## n = 3 Ruddlesden-Popper Ca₄Ti₃O₁₀, XPS Ti 2p signal, reference: titanium, in space group 194
r2SCAN results
VBM-referenced binding energy (BE): 455.04 eV
BE shift: 1.24 eV
initial-state core-level shift: -0.56 eV
screening contribution to ΔEB: 1.81 eV

## low quartz (SiO₂), defect pair of the lithium interstitial and a hafnium-for-silicon substitution (Liᵢ–Hf_{Si})
HSE06 results
remark: shallow levels aren't counted
highest charge state in which the defect is stable: 1 e

## Sr2Rh4Sn3Bi [P-4m2]
r2SCAN results
atomic volume: 22.7 Å³/atom

## monoclinic Cr-Fe-Pt compound CrFe₂Pt₈ [C2/m]
r2SCAN results
first-neighbor distance r(Fe–Pt): 2.64 Å
first-neighbor distance r(Cr–Pt): 2.71 Å

## Cu(100)/ScN(100)
r2SCAN+rVV10 with HSE06 band edges results
remark: this method failed a lab check: a barrier's change between two metals on one substrate
electron Schottky barrier: 0.07 eV
hole Schottky barrier: 0.86 eV

## orthorhombic Ca-Y-Au compound CaY₅Au₆ [Cmmm]
r2SCAN results
electronic density of states at the Fermi level N(EF): 0.54 per eV per atom

## monoclinic BiSnBS₄ [P2₁], sulfur-site vacancy (V_{S}), at (0.1, 0.48, 0.92), Wyckoff 2a
r2SCAN+rVV10 with HSE06 band edges results
remark: further charges may be stable
PL FWHM (300 K, electron capture, initial charge +1): 0.41 eV

## orthorhombic ytterbium chloride (YbCl₂) [Pbca]
r2SCAN-L results
atomic volume: 24.8 Å³/atom
experiment: volume 25.61 Å³/atom (diffraction)

## monoclinic ZrO₂, chromium interstitial (Crᵢ)
r2SCAN with HSE06 band edges results
remark: further charges may be stable
PL FWHM (300 K, electron capture, initial charge +3): 0.71 eV

## cubic Sc-Hf-Co-Ru compound ScHfCoRu [F4̄3m]
r2SCAN results
free-carrier plasma frequency: 4.15 eV
rms Fermi velocity ⟨v_F²⟩^(1/2): 6.00 ×10⁵ m/s
λ × ρ0: 17.7 ×10⁻¹⁶ Ω m²

## Ba6PtS [R-3]
r2SCAN results
energy of cohesion: 3.42 eV atom⁻¹
mass per unit volume: 4.30 g cm⁻³
formation energy per atom including spin-orbit coupling: -0.798 eV atom⁻¹

## tetragonal Mn₇SiO₁₂ [I4₁/acd]
r2SCAN+U, Reuss's bound at 300 K results
bulk modulus B0: 174 GPa

## rhombohedral Cd₃GeCl₈ [R3̄m]
r2SCAN+rVV10 shifted to the HSE06 gap results
static refractive index n(0): 1.94
high-frequency dielectric constant: 3.78
589 nm refractive index: 1.99
static electronic birefringence: 0.060
birefringence value (Δn) at λ = 589 nm: 0.065
reciprocal dispersive power: 27

## β-Ga2O3 [C2/m], vacancy of Ga next to a vacancy of O
PBE0 results
remark: v_Ga–v_O can rearrange into a lower defect; at or just beyond a band edge in HSE06
(-3/-1) CTL above the VBM: 4.56 eV
(-3/-1) CTL below the CBM: 0.34 eV

## Rb5NaS2Te [P4/mmm]
LDA results
directionally averaged hole effective mass (harmonic mean): 2.029 m_e

## orthorhombic Rb₂LiPO₄ [Cmc2₁]
r2SCAN results
powder d_eff: 0.70 pm/V
maximum second-order NLO coefficient d for co-polarized fundamental and SH waves: 1.03 pm/V
Miller's delta: 0.235 pm/V

## glassy AlSiYOxNy (Al:Si:Y = 47:37:16, O:N = 95:5)
a learned potential results
ρ_mass: 3.076 g cm⁻³
atomic density: 77.218 atoms/nm³
⟨CN_cation⟩: 4.547

## cubic magnesium palladium silicide (Mg₅Pd₁₀Si₁₆) [F4̄3m]
r2SCAN results
one-dimensional rms displacement of Mg atoms at 298 K: 0.107 Å
one-dimensional rms displacement of Pd atoms at 298 K: 0.074 Å
one-dimensional rms displacement of Si atoms at 298 K: 0.077 Å

## monoclinic manganese palladium antimonide (MnPdSb₄) [P2/m], AFM ↑↑↓↓
PBEsol results
atomic volume: 21.5 Å³/atom

## Ag6ZnAl5 [C2/m]
r2SCAN results
average partial charge on silver by Bader partitioning: -0.73 e
average partial charge on zinc by Bader partitioning: 0.11 e
average partial charge on aluminum by Bader partitioning: 0.86 e

## orthorhombic lithium lanthanum copper oxide (LiLa₄CuO₈) [Cmmm], free carriers (electrons)
r2SCAN with spin–orbit coupling results
remark: The undoped crystal's own electrons and holes change the coefficient by 10 μV/K or more up to 10¹⁸ per cm³ at 900 K, and the second set's often at heavier doping and lower temperature too. Those values hang on the gap, and on giving electrons and holes the same relaxation time. r2SCAN usually makes a gap too narrow. HSE06 gives these bands a gap of 2.64 eV
thermopower S with 1e+18 carriers/cm³ at 600 K: -729 μV K⁻¹
thermopower S with 1e+19 carriers/cm³ at 600 K: -531 μV K⁻¹
thermopower S with 1e+20 carriers/cm³ at 600 K: -332 μV K⁻¹
thermopower S with 1e+21 carriers/cm³ at 600 K: -136 μV K⁻¹

## orthorhombic lithium lanthanum silicide (Li₂La₂Si₃) [Cmcm], valence-band holes
r2SCAN with spin–orbit coupling results
remark: The undoped crystal's own electrons and holes change the coefficient by 10 μV/K or more up to 10²⁰ per cm³ at 300 K, up to 10²¹ at 600 K and up to 10²¹ at 900 K, and the second set's often at heavier doping and lower temperature too. Those values, of which some even have their sign reversed, hang on the overlap, and on giving electrons and holes the same relaxation time. r2SCAN can close a real gap. HSE06 gives these bands no gap
thermopower S with 1e+18 carriers/cm³ at 300 K: -11 μV K⁻¹
thermopower S with 1e+19 carriers/cm³ at 300 K: -10 μV K⁻¹
thermopower S with 1e+20 carriers/cm³ at 300 K: -1 μV K⁻¹
thermopower S with 1e+21 carriers/cm³ at 300 K: 14 μV K⁻¹

## nordenskiöldine (CaSn(BO₃)₂), valence-band holes
HSE06 with spin–orbit coupling results
thermopower S with 1e+18 carriers/cm³ at 600 K: 835 μV K⁻¹
thermopower S with 1e+19 carriers/cm³ at 600 K: 637 μV K⁻¹
thermopower S with 1e+20 carriers/cm³ at 600 K: 439 μV K⁻¹
thermopower S with 1e+21 carriers/cm³ at 600 K: 242 μV K⁻¹

## gahnite (ZnAl₂O₄), -1.5% [110] uniaxial strain
TPSSh results
calculated E_gap: 5.19 eV